First-principles data

cesium potassium thallium fluoride (Cs<sub>3</sub>KTl<sub>2</sub>F<sub>9</sub>) (space group No. 164)
functional: r²SCAN
volume: 20.7 Å³/atom

Fe7Co (space group Immm)
functional: r²SCAN
volume: 11.6 Å³/atom

intermetallic RbBi (space group No. 14)
functional: r²SCAN+rVV10
volume: 43.6 Å³/atom

intermetallic YPd<sub>6</sub>Bi (space group No. 123)
functional: PET-OMAD-S (machine-learned potential)
volume: 16.7 Å³/atom

Bi3OsO7 (space group P21)
functional: r²SCAN
volume: 14.5 Å³/atom

bismuth iridium oxide (Bi<sub>2</sub>IrO<sub>7</sub>) (space group No. 74)
functional: r²SCAN+rVV10
volume: 13.8 Å³/atom

lithium protactinium neptunium sulfide (Li<sub>4</sub>PaNp<sub>3</sub>S<sub>8</sub>) (space group No. 166)
functional: r²SCAN
volume: 21.3 Å³/atom

FeRh2Ir (space group Cm)
functional: r²SCAN
volume: 13.6 Å³/atom

Zn8Sb (space group I4/mmm)
functional: r²SCAN
volume: 16.1 Å³/atom

ZnReO3 (space group R-3)
functional: HSE
volume: 10.2 Å³/atom

As<sub>3</sub>Sb (space group No. 166)
functional: r²SCAN+rVV10
volume: 24.6 Å³/atom

PtNi3O6 (space group R3)
functional: GGA-PBEsol
volume: 9.5 Å³/atom

scandium arsenide (Sc<sub>3</sub>As) (space group No. 62)
functional: r²SCAN
volume: 21.8 Å³/atom

AsCoMnO<sub>6</sub> (space group No. 15)
functional: r²SCAN+U
volume: 9.5 Å³/atom

Sc (space group R-3m)
functional: r²SCAN
volume: 24.9 Å³/atom
experiment: Sc (P63/mmc): volume 25.00 Å³/atom (diffraction)

palladium chromium selenide (Pd<sub>2</sub>CrSe<sub>4</sub>) (space group No. 12)
functional: r²SCAN
volume: 19.4 Å³/atom

Li6Mn2O7 (space group P-1)
functional: r²SCAN+U
volume: 8.6 Å³/atom

O<sub>4</sub>PtSe (space group No. 63), at 7.5 GPa
functional: PET-OMat-S (machine-learned potential)
volume: 11.5 Å³/atom

lithium barium magnesium germanide (Li<sub>2</sub>BaMg<sub>2</sub>Ge<sub>2</sub>) (space group No. 166)
functional: r²SCAN
volume: 22.8 Å³/atom
experiment: volume 22.88 Å³/atom (298 K, diffraction)

B2 TlY
functional: r²SCAN
volume: 27.0 Å³/atom
experiment: volume 26.39 Å³/atom (diffraction)

antiperovskite Ca3SnO (space group Pm-3m), at 2 GPa
functional: MACE-MPA-0 (machine-learned potential)
volume: 22.4 Å³/atom
experiment: Ca3SnO (Pm-3m) at ambient pressure: volume 22.59 Å³/atom (diffraction)

Ni3TiO5 (space group R-3m)
functional: r²SCAN+U
volume: 10.1 Å³/atom

zirconium tantalum carbide (Zr<sub>2</sub>TaC<sub>3</sub>) (space group No. 139)
functional: r²SCAN
volume: 12.3 Å³/atom

Na<sub>2</sub>SSe<sub>3</sub>SnZr (space group No. 6)
functional: GGA-PBEsol
volume: 23.6 Å³/atom

BiGaIr₂S₆ (space group P2₁/m)
functional: r²SCAN
volume: 20.2 Å³/atom

BaFr<sub>2</sub>O<sub>6</sub>P<sub>2</sub> (space group No. 166)
functional: r²SCAN
volume: 19.6 Å³/atom

niobium silicide (Nb<sub>2</sub>Si) (space group No. 140)
functional: LDA
volume: 15.6 Å³/atom

intermetallic Sr<sub>12</sub>MgAg<sub>5</sub> (space group No. 71)
functional: r²SCAN
volume: 39.4 Å³/atom

Mn<sub>3</sub>SeTe<sub>3</sub>Zn (space group No. 156)
functional: r²SCAN
volume: 29.7 Å³/atom

mercury thallium telluride (Hg<sub>2</sub>Tl<sub>6</sub>Te<sub>3</sub>) (space group No. 2)
functional: r²SCAN+rVV10
volume: 32.6 Å³/atom

ordered GaSb<sub>0.75</sub>As<sub>0.25</sub> (space group No. 215)
functional: r²SCAN+rVV10
volume: 26.9 Å³/atom

Sr2FeHfO6 (space group C2/m)
functional: r²SCAN+U
volume: 12.6 Å³/atom